First-principles data

BeSiO3 (Cc)
functional: r2SCAN
calculated direct band gap: 6.16 eV

ScAlO3 (scandium aluminum oxide) (R-3)
functional: r2SCAN+rVV10
calculated direct band gap: 5.12 eV

H2Si2CO3 (C2)
functional: PBE
calculated direct band gap: 5.74 eV

MnAlSb2O6 (P1)
functional: HSE06
calculated direct band gap: 2.77 eV

HgWO4 (mercury tungsten oxide) (C2/c)
functional: HSE06
calculated direct band gap: 4.21 eV
D_calc: 8.86 g/cm3
decomposition energy ΔE_d (compound minus competing phases): 9 meV atom⁻¹
measured: density = 9.212 g/cm³ (monoclinic)

K3RuO4 (potassium ruthenium oxide) (P-1)
functional: r2SCAN
calculated direct band gap: 1.30 eV

cuspidine-type Er4Al2O9
functional: HSE06
remark: 4f levels left out
calculated direct band gap: 5.97 eV

BaHI (P4/nmm)
functional: HSE06+D3
calculated direct band gap: 3.43 eV
D_calc: 5.39 g/cm3
decomposition energy ΔE_d (compound minus competing phases): -52 meV atom⁻¹
measured: density = 4.8 g/cm³ (PbClF type, 298 K)

C3O3N3Cl3 (C2/c)
functional: r2SCAN+D4
calculated direct band gap: 3.63 eV

Cs3NaMo2O8 (P-3m1)
functional: HSE06
calculated direct band gap: 6.11 eV

RbAlO2 (P41212)
functional: PBE
calculated direct band gap: 3.71 eV

La2Ni3O9 (lanthanum nickel oxide) (R-3m)
functional: r2SCAN+U
calculated direct band gap: 0.53 eV

YbAsO4 (Cmcm)
functional: HSE06
calculated direct band gap: 4.37 eV
D_calc: 6.04 g/cm3

HfNCl (Pmmn)
functional: PBE+D3
calculated direct band gap: 2.15 eV
measured: HfNCl (R-3m): smallest direct gap = 4.0 eV (powder, optical spectroscopy)

BaHf2SnO6 (barium hafnium tin oxide) (R3m)
functional: HSE06
calculated direct band gap: 4.55 eV

BaFeSi2O6 (I4/m)
functional: r2SCAN+U
calculated direct band gap: 3.68 eV

Cu2AuNbSe4 (P-42m)
functional: HSE06
calculated direct band gap: 2.51 eV

BeSn(PO4)2 (P-4)
functional: HSE06
calculated direct band gap: 5.01 eV

Cs2HgSnS4 (Fddd)
functional: r2SCAN+rVV10
calculated direct band gap: 2.22 eV

TlBiF6 (R-3)
functional: HSE06
calculated direct band gap: 3.12 eV

γ-CuBr
functional: HSE06
calculated direct band gap: 2.16 eV
D_calc: 5.06 g/cm3
decomposition energy ΔE_d (compound minus competing phases): -114 meV atom⁻¹
measured: band gap = 2.94 eV (298 K), density = 5.26 g/cm³ (γ, X-ray density)

LiThFeH5 (lithium thorium iron hydride) (P-4m2)
functional: HSE06
calculated direct band gap: 1.10 eV

SrCaS2 (P63mc)
functional: HSE06
calculated direct band gap: 4.06 eV

W2Te3O15 (P2/c)
functional: r2SCAN
calculated direct band gap: 1.82 eV